formula	symmetry	case	theory	remark	result	expt.
Sc3Mg2	P4/mmm	(001) facet, terminated by Mg over Sc and Sc	r²SCAN	-	work function φ 3.49 eV	-
Bi2O2S	Pnnm	-	GW (G0W0 from r2SCAN)	-	calculated bandgap 1.67 eV	-
Sc4Nb2Sn3N3	C2/c	-	r²SCAN	-	ΔH_f -1.19 eV/atom	-
GaAs/Al0.8125Ga0.1875As on GaAs(110)	-	-	HSE06 + spin-orbit coupling	-	E_c(Al0.8125Ga0.1875As) - E_c(GaAs) 0.188 eV; E_v(GaAs) - E_v(Al0.8125Ga0.1875As) 0.468 eV; calculated band gap of GaAs 1.304 eV; calculated band gap of Al0.8125Ga0.1875As 1.961 eV	-
hexagonal delafossite CuScO2	-	scandium interstitial, in the growth environment that most promotes this defect	r2SCAN with HSE06 band edges	further charges may be stable	formation energy at the VBM for charge state -3 16.38 eV	-
PbMnO(BO3)	Pnma	-	r2SCAN+U	without LO-TO splitting	maximum zone-center phonon frequency (no LO-TO splitting) 1326 cm-1	-
HfWMn	Imma	-	r²SCAN	-	electric field gradient V_zz at Mn -2.63 ×10²¹ V/m²; Mn quadrupolar asymmetry parameter η_Q 0.52; absolute value of the nuclear quadrupole coupling constant of manganese 21.0 MHz; highest nuclear quadrupole resonance frequency of manganese 6.01 MHz	-
scheelite-type BaWO4	I41/a	+1% biaxial strain in the (001) plane	r²SCAN	-	lowest zone-center optical phonon frequency (negative if imaginary) 64.33 cm-1; average electronic part of the relative permittivity 3.251; direction-averaged n(0) 1.803; refractive index difference n_e − n_o -0.001	unstrained BaWO4 (I41/a): refractive index 1.84
Sc2Mg3Al3	P-6m2	-	r²SCAN	-	bare conduction-electron plasma energy E_p 4.03 eV; minimum Drude plasma frequency over polarization directions 3.96 eV; position of the lowest plasmon resonance 13.57 eV; plasmonic quality factor −ε_1/ε_2 at 633 nm 0.27; solar absorptivity of the opaque material 38 %; luminous transmittance T_lum for a 10 nm thin film 21 %	-
PbPaF6	Fm-3m	-	r²SCAN	-	depth of the other spin channel's band edge below the valence band maximum 3.95 eV; energy separation between the spin-up and spin-down conduction band minima 0.31 eV	-
Ni2CoSe4	P-1	-	r²SCAN	-	electric field gradient V_zz at Ni -2.67 ×10²¹ V/m²; Ni quadrupolar asymmetry parameter η_Q 0.88; absolute value of the nuclear quadrupole coupling constant of nickel 10.5 MHz; highest nuclear quadrupole resonance frequency of nickel 5.87 MHz; electric field gradient V_zz at Co -1.17 ×10²¹ V/m²; Co quadrupolar asymmetry parameter η_Q 0.89	-
Ag2CdSiO4	I-4	-	r²SCAN	-	atomic volume 13.3 Å³/atom	-
Sr2Bi2O5	P2_1/c	-	r²SCAN	-	rms displacement of Sr along the a axis at 298 K 0.107 Å; rms displacement of Sr along the b axis at 298 K 0.088 Å; rms thermal displacement of Sr atoms parallel to c at 298 K 0.104 Å; rms displacement of Bi along the a axis at 298 K 0.089 Å; rms displacement of Bi along the b axis at 298 K 0.087 Å; rms thermal displacement of Bi atoms parallel to c at 298 K 0.089 Å	-
ZnBeTe2	I-42d	(110) facet	r2SCAN+rVV10	-	surface ionization potential 5.47 eV	-
SrIn2P2	P63/mmc	P vacancy	r2SCAN+rVV10 with HSE06 band edges	-	ε(+1/0) − E_v 0.19 eV; E_c − ε(+1/0) 0.83 eV; ε(0/-1) − E_v 0.42 eV; E_c − ε(0/-1) 0.60 eV; ε(-1/-2) − E_v 0.87 eV; E_c − ε(-1/-2) 0.15 eV	-
NbRhAs2	Pnma	-	r²SCAN	-	electronic density of states near the Fermi level (within about 0.4 eV) 0.465 states/eV per atom	-